MACE-MPA-0 (machine-learned potential) gives MoRu₃Ni₂ (Amm2, #38) (-1% uniaxial strain along [100]) a cell volume per atom of 13 Å³/atom.
r2SCAN+U gives Sr₂CaCu₂O₄Cl₂ (I4/mmm, #139) a cell volume per atom of 15 Å³/atom.
PBEsol predicts that RhMn₃Ag₂ (Pm, #6) has a cell volume per atom of 15 Å³/atom.
r2SCAN gives TiMo₄Fe₃ (R3̄m, #166) a cell volume per atom of 14 Å³/atom.
SCAN+rVV10 predicts that GaBN₂ (P4̄m2, #115) (-1% uniaxial strain along [110]) has a cell volume per atom of 8 Å³/atom.
MS-PBEl gives ScRuZn₅ (P4/mmm, #123) (remark: doubtful: the differences between the cells may be largely numerical noise or rounding) a cell volume per atom of 17 Å³/atom.
r2SCAN gives Sc₃S₂ (R3̄m, #166) a cell volume per atom of 20 Å³/atom.
SevenNet-l3i5 (machine-learned potential) predicts that Sm₂O₂Se (P3̄m1, #164) has a cell volume per atom of 19 Å³/atom. In the lab, it shows a volume of 18.36 Å³/atom (diffraction).